Simulation summary

compound, space group, system, theory, remark, result, experimental value
K4CeAc3O8, #166, -, r2SCAN+U, -, electron effective mass 0.45 mₑ, -
Tl4Y3PuSe8, #166, -, r2SCAN+rVV10, -, per-atom electron population of the occupied Tl(6s) states 1.9; mean energy of the filled thallium 6s states measured from the valence band edge -4.80 eV; per-atom electron population of the occupied Tl(6p) states 0.9; per-atom electron population of the occupied Y(4d) states 1.7; per-atom electron population of the occupied Pu(6d) states 2.1; per-atom electron population of the occupied Pu(5f) states 5.3, -
titanite-type CaAlSiO4F, -, missing fluorine atom (VF), r2SCAN with HSE06 band edges, -, transition level ε(+1/0) measured from the VBM 4.37 eV; transition level ε(+1/0) measured down from the CBM 2.90 eV; transition level ε(0/−1) measured from the VBM 5.18 eV; transition level ε(0/−1) measured down from the CBM 2.09 eV, -
VSbO4, #109, -, r2SCAN, -, mass density 5.96 g/cc; crystal binding energy relative to isolated atoms 5.17 eV per atom, VSbO4 (P42/mnm): density = 5980 kg/m³
monolayer InSe on V(100), -, -, r2SCAN+rVV10 with HSE06 band edges, "the sheet didn't stay whole; this method failed a lab check: a barrier's change between two contacts, against spectra", n-type Schottky barrier 0.975 eV; p-type Schottky barrier 1.437 eV, -
delafossite AgAlO2, R-3m, Cl on O's site, r2SCAN with HSE06 band edges, further charges may be stable, transition level ε(+1/0) measured from the VBM 2.73 eV; transition level ε(+1/0) measured down from the CBM 0.07 eV, -
RbNaCo2Cl8, #1, -, HSE06, -, maximum absolute site-projected moment within Co spheres 2.93 μ_B; maximum absolute site-projected moment within Cl spheres 0.18 μ_B, -
Fe3O4, #74, start: HSE06, G0W0@HSE06, -, exchange splitting of the conduction band minimum from G0W0 on top of HSE06 0.98 eV; exchange splitting of the valence band maximum from G0W0 on top of HSE06 1.85 eV, -
BaMn2Sb2, #139, -, r2SCAN+rVV10, -, formation energy -0.74 eV per atom, -
β-Li2BeSiO4, -, -, r2SCAN, -, density of states effective mass for electrons 0.57 mₑ; N_C (300 K) 1.1e+19 cm⁻³; ΔE to next CB 2.51 eV; hole mass 3.6 mₑ; m_dh* 4.0 mₑ; effective DOS N_v (T = 300 K) 2e+20 cm⁻³, -
NiRh3In4, I4/mmm, -, r2SCAN, -, imaginary part of the interband dielectric function at 0.5 eV 47; imaginary part of the interband dielectric function at 0.75 eV 20; imaginary part of the interband dielectric function at 1 eV 15; imaginary part of the interband dielectric function at 1.25 eV 14; imaginary part of the interband dielectric function at 1.5 eV 14; imaginary part of the interband dielectric function at 2 eV 12, -
γ-Bi2MoO6, -, T = 300 K, r2SCAN, -, upper cut-off frequency enclosing 50% of the integrated spectral thermal conductivity κ(ω) 48 cm-1; upper cut-off frequency enclosing 90% of the integrated spectral thermal conductivity κ(ω) 459 cm-1, -
Zn3MnS4, #215, -, r2SCAN, -, site-averaged Mn spin moment (incl. induced contributions) 5 μ_B, -
Sr3CaBr8, #166, -, r2SCAN+rVV10, -, m_h (∥ ab) 1.8 mₑ; effective mass of holes in the c direction 0.67 mₑ, -
TaS2, #166, -, rVV10, -, volume per atom 20.1 Å^3/atom, TaS2 (Fmm2): volume = 35.06 Å³/atom (diffraction)
BaPdBi2, Cmcm, -, r2SCAN+rVV10, -, B_0 55 GPa, -
tetragonal CdSnP2(100) covered by tetragonal MgSiAs2(001), -, -, r2SCAN+rVV10, -, interfacial work of separation 2.48 J/m^2; shortest interatomic distance across the interface 2.20 Å, -
VCo4Ga5, #123, -, r2SCAN, -, shortest Co–Ga bond length 2.46 Å; shortest V–Ga bond length 2.75 Å, -
umangite (Cu3Se2), -, "(100) slab, terminated by a half layer of Cu over Cu and Se", r2SCAN, -, mean of the two principal surface stresses (tension positive) -0.1 N/m, -
TiTaSn4, I4/mcm, -, r2SCAN, "metallic, and in good metals electrons carry most of the heat", B/G 2.08; longitudinal sound velocity 4.29 km/s; v_t 2.32 km/s; mean sound velocity v_m 2.59 km/s; Debye temperature θ_D 273 K; minimum lattice thermal conductivity κ_min 0.62 W/(m K), -
Cu6AlGa, #187, -, r2SCAN, -, volume per atom 12.1 Å^3/atom, -
La5IrS4, #139, -, r2SCAN+rVV10, -, DOS at E_F 0.62 per eV per atom, -
Sr3CaS3O, #123, -, SG4, doubtful: the cell and its end members may not have kept one structure, Sr3CaO4–Sr3CaS4 mixing energy (Pm-3m endmembers as reference) 159.6 meV per atom, -
CdHgTe2, #156, "(11-20) slab, 4.6 Å thick film", r2SCAN, -, surface energy σ 0.16 J/m^2, -